Computed values

cubic MgHfCu4 [F-43m], Pd(Cu) defect, site fraction 1/16 | SevenNet-l3i5 (machine-learned potential) | energy of substitution -0.8 eV
tetragonal CePtSi [I41md] | HSE12s | N(E) within ~0.4 eV of E_F 0.789 states/eV per atom
wurtzite MgS [P63mc] | r²SCAN | atomic volume 23 Å3/atom [experiment: MgS (Fm-3m): volume 17.61 Å³/atom (diffraction)]
orthorhombic Ni2BiTe [Pbcm] | r²SCAN | shortest Ni–Te bond length 2.59 Å | shortest Ni–Bi bond length 2.73 Å